DFT results

At the DFT-LDA level, CuIrTa$_2$ (space group I4/mmm, tetragonal) shows an atomic volume of 14.8 Å³ per atom.
According to r2SCAN+rVV10, BaGa2H2 (space group P-3m1) has an atomic volume of 17.2 Å³ per atom. Experimentally, it has a volume of 17.40 Å³/atom (diffraction).
According to r2SCAN+rVV10, Ba$_3$GeHf$_3$S$_{10}$ (space group P$\bar{1}$, triclinic) has an atomic volume of 25.0 Å³ per atom.
According to DFT (PBEsol), ClKO$_3$ phase II has an atomic volume of 16.2 Å³ per atom. Experiment gives ClKO3 (P21/m) a volume of 17.05 Å³/atom (diffraction).
At the DFT (PBEsol) level, CaRu2Ge2 (space group I4/mmm) shows an atomic volume of 17.7 Å³ per atom.
At the PBE0 level, AgMoNbO$_6$ (space group P2$_1$, monoclinic) shows an atomic volume of 12.9 Å³ per atom.
At the DFT (PBE) level, alpha-Fe2O3 (space group R-3c) shows an atomic volume of 10.0 Å³ per atom. When it is measured, the volume is 10.09 Å³/atom (diffraction).
At the r2SCAN+rVV10 level, BeBr$_3$Li (space group C222$_1$, orthorhombic) shows an atomic volume of 25.0 Å³ per atom.
At the DFT (PBE) level, Ba$_2$PtTe$_2$ (space group Ibam, orthorhombic) shows an atomic volume of 36.0 Å³ per atom.
At the r2SCAN+U level, Li$_2$MnO$_8$V$_3$ (space group R3, rhombohedral) shows an atomic volume of 10.3 Å³ per atom.
At the r2SCAN+rVV10 level, Cs2Ac3SbPo4 (space group R-3m) shows an atomic volume of 46.0 Å³ per atom.
According to r2SCAN+rVV10, K$_2$P$_2$W (space group Ibam, orthorhombic) has an atomic volume of 27.7 Å³ per atom.